| Crystal | Symmetry | Case | measured | Method | Mean high-frequency relative permittivity | Mean coefficient of linear thermal expansion at room temperature [10⁻⁶/K] | Grüneisen γ(300 K) | Constant-pressure heat capacity at room temperature [J/(mol K)] | Entropy (298.15 K) [J/(mol K)] | Orientationally averaged refractive index in the long-wavelength limit |
|---|---|---|---|---|---|---|---|---|---|---|
| KRbTe | #216 | - | - | PBEsol | 3.531 | 28.18 | 1.317 | 76.41 | 156.45 | 1.879 |
| K$_{7}$NaS$_{4}$ | #215 | - | - | PBEsol | 3.228 | 28.27 | 1.410 | 299.3 | 468.6 | 1.796 |
| CdMg$_{3}$Te$_{4}$ | #8 | - | - | PBEsol | 6.192 | 2.710 | 0.261 | 189.76 | 331.52 | 2.488 |
| Mg2TiSnO6 | R3 | - | - | PBEsol | 4.393 | 7.886 | 1.293 | 189.2 | 161.2 | 2.096 |
| Rb4ICl3 | Pm-3m | - | - | PBE | 2.378 | 51.52 | 1.941 | 215.20 | 436.88 | 1.542 |
| Mg$_{2}$O$_{6}$SiTi | #146 | - | - | PBEsol | 4.063 | 7.359 | 1.333 | 174.8 | 130.9 | 2.016 |
| Ca$_{3}$SrTe$_{4}$ | #221 | - | - | PBEsol | 6.776 | 15.79 | 1.498 | 198.00 | 336.48 | 2.603 |
| rock-salt BaS | Fm-3m | at 1 GPa | BaS (B1, rock salt, Fm-3m) at ambient pressure: refractive index 2.155 (at 589 nm); BaS (Fm-3m) at ambient pressure: heat capacity 49.4 J/(mol K) (298.15 K, evaluated compilation), standard entropy 18.7 cal/(mol K) (298.15 K, low-temperature calorimetry); BaS (cubic, Fm-3m) at ambient pressure: linear thermal expansion coefficient 12 10⁻⁶/K (298 to 1273 K); BaS (rock-salt, Fm-3m) at ambient pressure: electronic permittivity 4.64 | PBEsol | 5.057 | 11.33 | 1.358 | 48.62 | 77.66 | 2.249 |
| LiN$_{2}$NaO$_{6}$ | #148 | - | - | PBEsol | 2.491 | 38.66 | 1.605 | 171.8 | 196.0 | 1.578 |
| Na2In2SeS3 | Cm | - | - | PBEsol | 6.397 | 19.15 | 1.494 | 193.60 | 276.56 | 2.529 |
| Br$_{2}$ClCs$_{3}$ | #164 | - | - | PBEsol | 3.109 | 51.26 | 2.299 | 164.04 | 332.46 | 1.763 |
| rock-salt MgO | - | - | electronic permittivity 3 (from n squared), linear thermal expansion coefficient 13.5 10⁻⁶/K (approximate), Grüneisen parameter 1.541 (rock salt, 300 K), heat capacity 37.15 J/(mol K) (single crystal, 298 K, macrocrystal), standard entropy 26.94 J/(mol K) (periclase, 298 K), refractive index 1.737 (polycrystal, at 587.6 nm, hot-pressed) | LDA | 3.189 | 9.990 | 1.538 | 37.06 | 26.42 | 1.786 |
| B2 ClCs | - | 6 GPa | ClCs (Pm-3m) at ambient pressure: electronic permittivity 2.67, Grüneisen parameter 1.97 (at normal volume (V/V0 = 1)), heat capacity 52.5 J/(mol K) (298.15 K), standard entropy 101 J/(mol K) (298.15 K, evaluated compilation), refractive index 1.6418 (at 589 nm); ClCs (cubic, Pm-3m) at ambient pressure: linear thermal expansion coefficient 45 10⁻⁶/K | LDA | 3.570 | 16.11 | 1.696 | 49.38 | 81.38 | 1.889 |
| C$_{2}$CdO$_{6}$Zn | #148 | - | - | PBEsol | 3.448 | 9.661 | 1.247 | 162.0 | 178.4 | 1.857 |
| Al$_{6}$N$_{5}$P | #157 | - | - | PBEsol | 5.612 | 3.480 | 0.765 | 199.7 | 150.8 | 2.369 |
| K$_{2}$Mg$_{2}$PSb | #74 | - | - | PBEsol | 6.921 | 22.28 | 1.180 | 144.54 | 214.62 | 2.631 |